Computed values

PET-OMAD-S (machine-learned potential) predicts that InGaAlSb3 (Imm2) (remark: without LO-TO splitting) has an ω_max(Γ) of 313 cm^-1.
PBE predicts that griceite (lithium fluoride) (remark: without LO-TO splitting) has an ω_max(Γ) of 280 cm^-1. Measurements on LiF (Fm-3m) find a highest zone-centre phonon of 305.2 cm⁻¹.
PBEsol predicts that antiperovskite K3OI (at a pressure of 6 GPa) (remark: without LO-TO splitting) has an ω_max(Γ) of 322 cm^-1.
PET-OMAD-S (machine-learned potential) predicts that YZnPb (F-43m) (remark: without LO-TO splitting) has an ω_max(Γ) of 172 cm^-1.
PET-OMAD-S (machine-learned potential) predicts that RhPtAl2 (P4/mmm) (remark: without LO-TO splitting) has an ω_max(Γ) of 384 cm^-1.
r²SCAN gives Sc16O21 (P-1) (remark: without LO-TO splitting) an ω_max(Γ) of 664 cm^-1.
PET-OMAD-S (machine-learned potential) predicts that NaCl-type scandium arsenide (remark: without LO-TO splitting) has an ω_max(Γ) of 235 cm^-1.
r2SCAN+rVV10 gives Ba3La9AsSe15 (R3) (remark: without LO-TO splitting) an ω_max(Γ) of 175 cm^-1.